Computed values

| Crystal | Symmetry | Case | Theory | Remark | Result | experiment |
|---|---|---|---|---|---|---|
| Mg2IrAl3 | P63/mmc | - | DFT-r2SCAN | - | electric field gradient V$_{zz}$ at Mg 0.44 ×10²¹ V/m²; EFG asymmetry (Mg) 0.00; unsigned quadrupole coupling constant (QCC) of Mg 2.12 MHz; max. NQR freq. (Mg) 0.635 MHz; electric field gradient V$_{zz}$ at Al 2.60 ×10²¹ V/m²; EFG asymmetry (Al) 0.56 | - |
| ordered K$_{2.5}$Na$_{0.5}$CeS$_3$O$_{12}$ | C2/m | - | r²SCAN+U | - | u$_{rms}$(K) along a at 298 K 0.175 Å; root mean square displacement (RMSD) of K along the crystallographic b axis at 298 K 0.126 Å; root-mean-square displacement of potassium along the c axis at 298 K 0.125 Å; u$_{rms}$(Na) along a at 298 K 0.128 Å; root mean square displacement (RMSD) of Na along the crystallographic b axis at 298 K 0.109 Å; root-mean-square displacement of sodium along the c axis at 298 K 0.112 Å | - |
| CaMgAg$_2$Bi$_2$(10$\bar{1}$) surface | P2$_1$/m | - | r²SCAN+rVV10 | - | WF 3.23 eV | - |
| Cs$_2$Cd$_5$SnSe$_8$ | C2/c | - | r²SCAN+rVV10 | - | calculated bandgap 1.39 eV | - |
| Li2BeI4 | I-42m | - | r²SCAN+rVV10 | - | effective mass of electrons 0.56 m₀ | - |
| CaBi6O4(PO4)4 | P-1 | - | DFT-r2SCAN | - | electron effective mass along a direction 11° from the reciprocal axis c* 0.74 m₀; m$_e$* at 10° from [110] 2.9 m₀; m$_e$* at 12° from [1$\bar{1}$0] 13 m₀ | - |
| V$_3$Mn$_2$Ru(103) surface | P4/mmm | - | DFT-r2SCAN | - | surface energy 2.37 J/m2 | - |
| I4/mmm Ba$_2$PbO$_4$ (001)/Fd$\bar{3}$m Si (100) junction | - | - | r²SCAN+rVV10 | - | shortest nearest-neighbor distance across the interface 1.59 Å; interfacial dipole shift -3.13 eV | - |
| full-Heusler Ni$_2$HfSn | Fm$\bar{3}$m | - | revPBE | - | atomic volume 15.8 A^3/atom | volume 15.19 Å³/atom (diffraction) |
| AgZn$_4$In | F$\bar{4}$3m | - | DFT-r2SCAN | - | ε$_2$ at 3 eV excluding the intraband (Drude) term 7.5; ε$_2$ at 5 eV excluding the intraband (Drude) term 1.9 | - |
| Hf$_2$ZrNi$_4$Bi$_4$ | I$\bar{4}$2m | at 300 K | DFT-r2SCAN | - | a-axis lattice thermal conductivity of a single 100 nm grain 3.9 W/(m K); lattice thermal conductivity along the b axis within a single 100 nm grain 3.9 W/(m K); single-grain lattice thermal conductivity κ$_l$ (c axis, 100 nm grain) 3.6 W/(m K) | - |
| Y$_8$As$_4$PSe$_3$ | R$\bar{3}$m | neutral O interstitial, 32-atom cell, from the pure elements | DFT-HSE06 | doubtful: it includes the strain energy of another functional's geometry | formation energy -3.01 eV | - |
| NiCuAl | I4mm | (110) surface, 8.2 Å film | DFT-r2SCAN | - | electronic density of states near the Fermi level (within about 0.2 eV) 0.487 states/eV per atom | - |
| BaAu5 | P6/mmm | (10-10) surface, ending in Au over 2 Au | DFT-r2SCAN | - | WF 4.80 eV | - |
| K2TaH7 | C2/c | - | DFT-HSE06 | - | calculated min. direct gap 3.70 eV; calculated band gap with SOC 3.65 eV; calculated direct band gap with SOC 3.70 eV | - |
| MgTiRuIr | F$\bar{4}$3m | +1% biaxial strain in the (111) plane | PET-MAD-S 1.6 (machine-learned potential) | - | lowest optical phonon frequency at Γ (imaginary shown as negative) 166.7 cm⁻¹ | - |
| calcium hexaborate (CaB$_6$O$_{10}$) | P2$_1$/c | - | DFT-HSE06 | - | optical dielectric constant 2.50; real part of the refractive index 1.58; Δn 0.047; below-bandgap Fresnel reflectance 0.051; α$_{el}$ 13.8 Å³ per formula unit | - |
| KCl$_5$ | Cm | - | r²SCAN+rVV10 | - | monolayer thickness t (top to bottom atomic plane) 6.03 Å; d$_{interlayer}$ (bulk) 7.67 Å; shortest interlayer contact 3.12 Å | - |
| AgLa$_2$Y | I$\bar{4}$m2 | - | DFT-PBEsol | - | ρλ figure of merit for c-axis transport 14.94 10⁻¹⁶ Ω m² | - |
| TiPd12Sn3 | P4/mmm | - | DFT-r2SCAN | - | intensity reflection coefficient at 450 nm 61 %; intensity reflection coefficient at 550 nm 68 %; intensity reflection coefficient at 633 nm 66 %; intensity reflection coefficient at 650 nm 65 % | - |
| CsSiB3O7 | Pna21 | - | DFT-r2SCAN | - | bulk elastic modulus 31 GPa | - |
| hexagonal lanthanum oxide | - | Ge–N defect pair ($\mathrm{Ge_{La}}$–$\mathrm{N_{O}}$) | DFT-r2SCAN | Ge_La–N_O(+6) may not be converged; Ge_La–N_O(+5) may not be converged | (+6/+5) transition level above the valence band 0.38 eV | - |
| Pb6S3SeTe2 | C2/m | +5.4% shear strain between [010] and [100] | DD-RSH-CAM | - | calculated bandgap 0.52 eV | - |
| TiCoRuGe | F-43m | - | DFT-r2SCAN | - | orbital-resolved DOS at E$_F$ for Ti 3d (eV⁻¹ per Ti atom) 0.40; orbital-resolved DOS at E$_F$ for Co 3d (eV⁻¹ per Co atom) 0.34; orbital-resolved DOS at E$_F$ for Ru 4d (eV⁻¹ per Ru atom) 0.33; orbital-resolved DOS at E$_F$ for Ge 4s (eV⁻¹ per Ge atom) 0.015; orbital-resolved DOS at E$_F$ for Ge 4p (eV⁻¹ per Ge atom) 0.20 | - |
| BaPtCu | P$\bar{6}$m2 | neutral B interstitial, 24-atom cell | rMS-RPBEl | - | electronic density of states near the Fermi level (within about 0.4 eV) 0.411 states/eV per atom | - |
| D03 Cu$_3$Al | - | electron transport | r²SCAN + spin-orbit coupling | The undoped crystal's own electrons and holes change the coefficient by 10 μV/K or more up to 10²¹ per cm³ at 300 K, up to 10²¹ at 600 K and up to 10²¹ at 900 K, and the second set's often at heavier doping and lower temperature too. Those values hang on the overlap, and on giving electrons and holes the same relaxation time. r2SCAN can close a real gap | Seebeck coefficient at 900 K and a carrier concentration of 1e+18 cm⁻³ 0 uV/K; Seebeck coefficient at 900 K and a carrier concentration of 1e+19 cm⁻³ 0 uV/K; Seebeck coefficient at 900 K and a carrier concentration of 1e+20 cm⁻³ 0 uV/K; Seebeck coefficient at 900 K and a carrier concentration of 1e+21 cm⁻³ 0 uV/K | - |
| HfFe6Ge6-type LuV$_6$Sn$_6$ | - | - | DFT-r2SCAN | - | unsigned quadrupole coupling constant (QCC) of V 7.72 MHz; max. NQR freq. (V) 1.50 MHz | - |
| α-silicon nitride | - | - | DFT-r2SCAN | - | second-order elastic constant C$_{11}$ 436 GPa; second-order elastic constant C$_{12}$ 148 GPa; second-order elastic constant C$_{13}$ 130 GPa; second-order elastic constant C$_{33}$ 476 GPa; second-order elastic constant C$_{44}$ 136 GPa; second-order elastic constant C$_{15}$ -14.6 GPa | - |
| SrAu2ZnSn | I-4m2 | (112) surface, ending in Au over SrZnSn | DFT-r2SCAN | - | WF 3.76 eV | - |
| ScHCl | R$\bar{3}$m | hole transport | r²SCAN + spin-orbit coupling | The undoped crystal's own electrons and holes change the coefficient by 10 μV/K or more up to 10²⁰ per cm³ at 300 K, up to 10²¹ at 600 K and up to 10²¹ at 900 K, and the second set's often at heavier doping and lower temperature too. Those values, of which some even have their sign reversed, hang on the overlap, and on giving electrons and holes the same relaxation time. r2SCAN can close a real gap. HSE06 gives these bands no gap | Seebeck coefficient at 900 K and a carrier concentration of 1e+18 cm⁻³ -40 uV/K; Seebeck coefficient at 900 K and a carrier concentration of 1e+19 cm⁻³ -40 uV/K; Seebeck coefficient at 900 K and a carrier concentration of 1e+20 cm⁻³ -37 uV/K; Seebeck coefficient at 900 K and a carrier concentration of 1e+21 cm⁻³ 2 uV/K | - |
| Zr$_3$TaW$_8$ | P3m1 | - | DFT-PBEsol | - | ΔH$_f$ -0.06 eV per atom | - |
| rhodium dioxide (RhO$_2$) | P4$_2$/mnm | (101)-oriented surface | DFT-r2SCAN | - | WF 5.78 eV | - |